Computed values

compound, symmetry, functional, volumetric expansion from zero-point vibrations relative to the static lattice [% of volume], equilibrium volume at 300 K [Å³ per atom], density at 300 K [g/cm^3], static-lattice bulk modulus [GPa], B(0 K) [GPa], B(300 K) [GPa], measured
cubic MnIr3, "Pm-3m, #221", DFT (r2SCAN), 0.27, 14.04, 18.67, 284, 281, 274, -
V3S4, C2/m, DFT (r2SCAN), 0.67, 16.81, 3.97, 82, 81, 79, volume 15.62 Å³/atom (diffraction)
hexagonal LaRu3B2, "P6/mmm, #191", DFT (r2SCAN), 0.52, 13.72, 9.36, 220, 216, 212, volume 13.63 Å³/atom (diffraction)